r2SCAN+U predicts that Ce1 Li1 O2 in No. 14 has a first moment of the normalized lithium partial phonon density of states of 408 cm^-1, a first moment of the normalized cerium partial phonon density of states of 139 cm^-1 and a first moment of the normalized oxygen partial phonon density of states of 338 cm^-1.
DFT-HSE06 gives Ba1 Pd2 Se4 in No. 11 a theoretical minimum direct band gap of 1.24 eV and a theoretical band gap in the presence of spin-orbit coupling of 1.09 eV.
DFT-r2SCAN gives teepleite (Na2[B(OH)4]Cl) an ε_inf of 2.32, a vibrational part of the static dielectric constant of 2.48, a RI of 1.52, a double refraction of 0.016, a below-bandgap Fresnel reflectance of 0.043 and an electronic polarizability volume of 9.11 Å³ per formula unit. Experimentally, it has a refractive index of 1.519 (at 589 nm, in the basal plane).
HSE06 + spin-orbit coupling gives electrons in LiY3Si2O8F2 in C2/c a thermopower S with 1e+18 carriers/cm³ at room temperature of -451 μV/K, a thermopower S with 1e+19 carriers/cm³ at room temperature of -258 μV/K and a thermopower S with 1e+20 carriers/cm³ at room temperature of -95 μV/K.
DFT-r2SCAN gives Fe8 Ir1 Zr3 in No. 160 a bulk modulus B_0 of 158 GPa.
DFT-HSE06 gives O6 Sr2 Ta1 Y1 in No. 14 a theoretical band gap E_g of 5.52 eV. Experimentally, it has an optical gap of 4.7 eV (at room temperature, from the onset of optical absorption).
rev-vdW-DF2 gives the (110) facet of Li3 Nb1 O4 in No. 31 (thickness t = 8.5 Å) a theoretical band gap E_g of 4.92 eV.
r2SCAN+rVV10 shifted to the HSE06 gap gives Cl6 Cs2 Ge1 in No. 225 a refractive index n (λ → ∞) of 1.76, an ε_inf of 3.10, a refractive index at 589 nm of 1.79, a constringence of 34, a threshold energy for direct absorption of 1 per micrometer of 3.89 eV and a theoretical absorption edge offset above E_g of 0.43 eV. Experiment gives it a refractive index of 1.68 (I1_1, at 589 nm).
r2SCAN+rVV10 gives AuAlSe2 in I-42m an electric field gradient V_zz at Al of 0.59 ×10²¹ V/m², an Al quadrupolar asymmetry parameter η_Q of 0.00, an Al quadrupolar coupling magnitude of 2.09 MHz, a highest nuclear quadrupole resonance frequency of aluminum of 0.626 MHz, an electric field gradient V_zz at Se of -11.1 ×10²¹ V/m² and a Se quadrupolar asymmetry parameter η_Q of 0.35.
DFT-r2SCAN gives ordered chalcopyrite ZnSnP2 (T = 600 K) a Λ_median of heat-carrying phonons of 170 nm, a median group speed of heat-conducting phonon modes of 2.7 km/s and a median lifetime of the phonons responsible for heat conduction of 61 ps.
r2SCAN+rVV10 gives C10H22Cl2N2O4 in P-1 a G of 4.1 GPa, a modulus of elasticity of 11.1 GPa, a Poisson's ratio of 0.35, a crystallographic density D_x of 1.39 g cm⁻³, a bulk modulus (K) of 11.0 GPa and a universal elastic anisotropy (A_U) of 5.7.
DFT-r2SCAN gives CsZnPO4 in Pna21 a heat of formation of -2.31 eV/atom.